crystal	symmetry	functional	average atomic volume at 300 K [Å3/atom]	density at 300 K [g/cm^3]	static bulk modulus [GPa]	bulk modulus at 0 K [GPa]	bulk modulus at 300 K [GPa]	heat capacity at constant pressure (T = 300 K) [J/(mol K)]	experiment
ZrCuSiP	P4/nmm	r2SCAN	15.39	5.77	144	142	139	91.2	-
orthorhombic NiGe	-	r2SCAN	13.46	8.10	146	143	138	47.8	volume 13.40 Å³/atom (diffraction)